r2SCAN predicts that GdRhO3 [#63] has a volume of 11.4 A^3/atom.
PET-MAD-S 1.6 (machine-learned potential) gives antiperovskite Na3OCl (biaxial ε∥ = +0.5%, (001) plane) a volume of 17.9 A^3/atom. In the lab, unstrained Na3OCl (Pm-3m) shows a volume of 18.18 Å³/atom (diffraction).
HSEsol gives NaAlTe2 [#33] a volume of 33.6 A^3/atom.
r²SCAN+rVV10 predicts that Cd3P2 (tricadmium diphosphide) [#137] has a volume of 23.4 A^3/atom. When Cd3P2 (Pn-3m) is measured, the volume is 22.25 Å³/atom (diffraction).
PBE predicts that Pd5TlAs [#123] has a volume of 16.9 A^3/atom.
PBE+D4 gives defect chalcopyrite CdIn2Te4 [I-4] a volume of 35.0 A^3/atom. Experimentally, it has a volume of 34.10 Å³/atom (diffraction).
r²SCAN+rVV10 gives AgSiP [R3m] a volume of 20.4 A^3/atom.
r²SCAN+U predicts that NiCo2MnO6 [#146] has a volume of 9.0 A^3/atom.